Calculated properties

Calculations on MoAlB MAB phase (space group Cmcm) with r²SCAN yield a total solar absorptance of a smooth, flat surface of 53 %, a −ε1/ε2 at 250 nm of 0.08, a reflectivity at 250 nm of 54 %, a daylight transmittance at a film thickness of 10 nm of 24 %, a polarised reflectance contrast ΔR at 250 nm of 6 points and a ratio of the second-largest to the largest principal plasma energy of 0.72. Calculations on AlBP2 (space group P-4m2) with SCAN (remark: doubtful: it includes the strain energy of another functional's geometry) yield an energy of mixing ΔE_mix (reference states: BP and AlP, both in space group F-43m) of 280.6 meV atom⁻¹. With PBEsol, for one domain at 0 K, we obtain for Ba1 Ga2 O4 (space group I-4) an unsigned longitudinal piezoelectric modulus d in the c direction of 0.0 pC/N. Calculations on Br2 Cl3 Cs1 Pb2 (space group C2/c) with GGA-PBE yield a calculated band-gap energy of 3.53 eV. With r²SCAN, we obtain for La1 Re2 Ru2 Si2 (space group Cmmm) (no spin) a ρ_calc of 10.87 g/cc, a cohesion energy of 6.50 eV atom⁻¹ and a N(EF) of 0.255 per eV per atom. Calculations on As1 Li1 Sr1 (space group Pnma) with r²SCAN yield a ρ_calc of 4.04 g/cc, a ΔE vs. competing phases of -69 meV atom⁻¹ and a cohesion energy of 3.29 eV atom⁻¹. With GGA-PBEsol, we obtain for B1 Li1 O5 U1 (space group P1) a static relative permittivity of 11.2. Calculations on Be2 Ca1 P2 (space group P-3m1) with r²SCAN+D3(BJ) yield a mh* (harmonic average over directions) of 0.276 mₑ. Calculations on K2 S3 Ti1 (space group Cmcm) with r²SCAN yield a calculated minimum direct energy gap of 1.42 eV. With r²SCAN, we obtain for Cu2 I1 Lu1 Se2 (space group R-3m) an electron effective mass m* of 0.36 mₑ. Calculations on the (111) surface of LaNi4Pb (space group F-43m) with r²SCAN+rVV10 yield a surface energy per unit area of 1.49 J m-2. With HSE, we obtain for Al2 Li2 Mg1 Te5 (space group C2221) a calculated band-gap energy of 3.21 eV. Calculations on Mo1 Ta1 (space group P4/nmm) (on the lattice of WMo) with LDA yield an electronic density of states near the Fermi level (within about 0.2 eV) of 0.542 states/eV per atom and a ⟨vF⟩ of 7.881 10⁵ m/s. With HSE, we obtain for β-Li2TiO3 (space group C2/c) an average volume per atom of 8.8 Å³/atom. Experimentally, Li2TiO3 (C2/c) has a volume of 8.86 Å³/atom (diffraction). With HSE, we obtain for Al2 K1 Mg1 P3 (space group P42/mmc) a calculated minimum direct energy gap of 1.35 eV. Calculations on TiVB2 (space group P4/mmm) with r²SCAN yield a basal-plane resistivity due to electron-phonon scattering at 300 K of 7.226 μΩ-cm, a phonon-limited electrical resistivity ρc at 300 K of 7.553 μΩ-cm, an electron-phonon coupling constant λ of 0.316 and an average distance an electron travels between collisions at 300 K of 12.38 nm. With GGA-PBE, we obtain for CsI3 (space group R-3m) a calculated band-gap energy of 1.69 eV. In experiments on CsI3 (Pnma), the band gap is 1.79 eV (single crystal). With r²SCAN+rVV10, we obtain for Cd1 F6 Pb1 (space group R-3) a B0 of 30 GPa. With r²SCAN+rVV10, we obtain for TlHf2Te4 (space group P-3m1) an interlayer sliding barrier of 2.96 meV/Å² and an interlayer slip barrier (harder-to-shear interface if there are two) of 2.96 meV/Å². Calculations on B3 BeS (+3% uniaxial strain along [111]) with GGA-PBEsol yield a lowest ω_opt(Γ) (< 0 if imaginary) of 541.9 cm^-1. Calculations on Cd1 Pb1 S2 (space group P-4m2) with LDA yield an electron effective mass m* of 0.35 mₑ. With r²SCAN, we obtain for Nb1 Si1 Ta1 (space group P3m1) a lowest ω_opt(Γ) (< 0 if imaginary) of 137.2 cm^-1, a basal-plane resistivity due to electron-phonon scattering at 300 K of 18.72 μΩ-cm, a phonon-limited electrical resistivity ρc at 300 K of 29.14 μΩ-cm, an electron-phonon coupling constant λ of 0.439 and an average distance an electron travels between collisions at 300 K of 7.657 nm. With r²SCAN+rVV10, we obtain for elpasolite Cs2NaLaCl6 an occupied Cs p-band center of -5.94 eV. With GGA-PBE, we obtain for Ta5WOs3Cu (space group R3m) a ρ_calc of 17.64 g/cc, a ΔE vs. competing phases of 72 meV atom⁻¹, a cohesion energy of 7.99 eV atom⁻¹ and a N(EF) of 0.57 per eV per atom.